Simulation summary

At the r²SCAN+U level, NaCo2CrF8 (Cmmm) shows an average atomic basin volume of sodium from Bader analysis of 7.5 Å^3, an average atomic basin volume of cobalt from Bader analysis of 9.5 Å^3, an average atomic basin volume of chromium from Bader analysis of 7.5 Å^3 and an average atomic basin volume of fluorine from Bader analysis of 13.6 Å^3.
According to r²SCAN+rVV10, NbSeS (R3m) has a largest sphere-integrated spin magnetisation of 0.44 μ_B.
At the r2SCAN level, Rb3AgPb4 (Pmmn) shows a net magnetic moment μ of 0.00 Bohr magnetons per atom.
At the r2SCAN level, NiPt3Zn4 (I4/mmm) shows a Ni 3d projected DOS at the Fermi level (states/eV per Ni atom) of 0.37, a Pt 5d projected DOS at the Fermi level (states/eV per Pt atom) of 0.16 and a Zn 3d projected DOS at the Fermi level (states/eV per Zn atom) of 0.008.
According to HSE06+BSE, MgF2 (Fd-3m) has an Eb (lowest direct exciton) of 3.212 eV, a lowest bright exciton energy of 5.877 eV and a refractive index n at 589 nm with electron-hole interaction of 1.229. Measurements on MgF2 (P42/mnm) find a refractive index of 1.35 (at 4000 nm).
According to r²SCAN+U, AgNi2GaF8 (Cmmm) has a band gap pressure coefficient of -1.7 meV/GPa, a calculated change in band gap per unit volumetric strain of 0.18 eV, a calculated direct band gap deformation potential ∂Eg,dir/∂ln V of -0.31 eV, a logarithmic derivative of the magnetic moment with respect to volume of 0.02 and a bulk modulus (K) of 107 GPa.
At the r²SCAN+rVV10 with HSE06 band edges level, HfSnS3 (Pnma) shows a p-type limit of EF − EV of 0.03 eV and an n-type doping limit below the CBM of -0.02 eV.
According to revPBE+D3, hcp Ho has a single-crystal elastic constant C33 of 91.6 GPa, a single-crystal elastic constant C44 of 28.6 GPa and a single-crystal elastic constant C66 of 28.7 GPa. When it is measured, the C33 is 79.6 GPa (295 K, measured values compiled by Hearmon) and the C44 is 26.1 GPa (hcp, 300 K).
At the PBEsol level, RbBrCl2 (R-3m) (remark: without LO-TO splitting) shows a maximum zone-center phonon frequency (no LO-TO splitting) of 276 cm-1.
According to r2SCAN, Na5AlO4 (Pmmn) has a mean Bader charge on sodium atoms of 0.84 e, a mean Bader charge on aluminum atoms of 2.53 e and a mean Bader charge on oxygen atoms of -1.68 e.
At the HSE06 level, AgInSn (C2/m) (remark: doubtful: it relaxed to a cell whose proportions differ from the given one's by over 8%) shows a mean density of states in a window of roughly ±0.2 eV centred on EF of 0.404 states/eV per atom.
At the r²SCAN+U shifted to the HSE06 gap level, CuNi(SO4)2 (P21/c) shows a refractive index n (λ → ∞) of 1.73, an optical permittivity ε_opt of 2.99, a refractive index at 589 nm of 1.76, a birefringence in the long-wavelength limit of 0.082, a birefringence at a wavelength of 589 nm of 0.102 and a V-number of 32.